DFT results

formula	symmetry	system	expt.	functional	atomic volume [Å^3/atom]
Bi2S2Te	C2/m	uniaxially strained by +1.5% along [100]	-	rev-vdW-DF2	29
L12 ZrPt3	Pm-3m	-	volume 15.88 Å³/atom (diffraction)	r²SCAN	16
MnFe2Ir	Amm2	-	-	r²SCAN	13
Li3PtGe3	P-4m2	-	-	PBEsol	15